First-principles data

Q: What does SCAN give for RbAgO2 (rubidium silver oxide) [#47]?
A: The V/N is 17.2 Å3/atom.

Q: What does GFN1-xTB (tight binding) give for GeSi7 [#160]?
A: The V/N is 22.2 Å3/atom.

Task: estimate the PET-OMat-S (machine-learned potential) result for the Pt-Mg compound Pt7Mg [#225].
Answer: V/N 15.6 Å3/atom

Task: estimate the HSE06+D3 result for SrSeO3 [#62].
Answer: V/N 14.8 Å3/atom
In experiments on SrSeO3 (P21/m), the volume is 15.29 Å³/atom (295 K, diffraction).